DFT results

At the r2SCAN meta-GGA level, TlGa2Cl7 in C2 shows a frequency of the highest optical mode at q = 0 neglecting LO–TO splitting of 406 1/cm, a position of the strongest Raman peak between 120 and 400 cm⁻¹ of 361 1/cm, a Raman scattering efficiency of the strongest peak in the 120–400 cm⁻¹ range of 119.5 10⁻⁹ per cm and steradian, a Raman efficiency summed over all non-longitudinal modes between 120 and 400 cm⁻¹ of 313.8 10⁻⁹ per cm and steradian and a fraction of the full spectrum's integrated Raman intensity due to the strongest line from 120 to 400 cm⁻¹ of 24 %.

According to GGA-PBE, CaO (+1.6% uniaxial strain parallel to [111]) has an electron band mass of 0.59 mₑ. As measured, unstrained CaO (phase not stated) has an electron mass of 0.68 m_e (700 to 800 K, polaron, Hall mobility).

At the r2SCAN meta-GGA level, RuNbCN in R3m (remark: doubtful: the gap is so narrow that the bands may be crossed or inverted) shows a calculated electronic band gap of 0.14 eV.

According to GGA-PBE, RbMoN2 in R-3m has a density ρ of 6.23 g/cc, an energy relative to competing phases of 381 meV/atom, a cohesive energy of 4.45 eV atom⁻¹ and a density of states at the Fermi level of 0.55 per eV per atom.

According to r2SCAN meta-GGA, ZnIn2Se4 in Pmm2 has a net magnetization of 0.00 μ_B/atom.

According to r2SCAN meta-GGA, hcp Mg has a ρλ along the c-axis of 9.672 10⁻¹⁶ Ω m².

According to r2SCAN meta-GGA, Al2Cu in Immm has an a-axis lattice constant of 2.765 Å, a cell parameter along the b axis of 3.746 Å, a length of lattice vector c of 8.238 Å, a density ρ of 4.574 g/cc and a mean nearest-neighbour (NN) spacing of 2.672 Å. As measured, Al2Cu (θ, I4/mcm) has a density of 4.36 g/cm³.

At the PW91 level, cubic perovskite CaMoO3 in Pm-3m shows an atomic volume of 12.4 Å3/atom. Experimentally, CaMoO3 (Pnma) has a volume of 11.84 Å³/atom (diffraction).

According to r2SCAN meta-GGA, CaReO3 in Pnma has a maximum altermagnetic spin splitting of 0.18 eV, an average altermagnetic spin splitting of 0.017 eV and an energy of the lowest non-altermagnetic order relative to the lowest altermagnetic order of 46.4 meV per magnetic atom.

At the DFT-LDA level, Bi at the Nb position (Bi(Nb)) in NbWSe4 in P-3m1 (16.7% Bi-doped) shows an electronic DOS in a window of about ±0.4 eV centered on the Fermi energy of 0.348 states/eV per atom.

According to r2SCAN+U, SrCo(BO3)2 in R-3 has a net magnetization of 0.00 μ_B/atom.

At the DFT-LDA level, NaNO2 in Imm2 (ε_biax = +0.5% in the (010) plane) shows an electron band mass of 2.45 mₑ.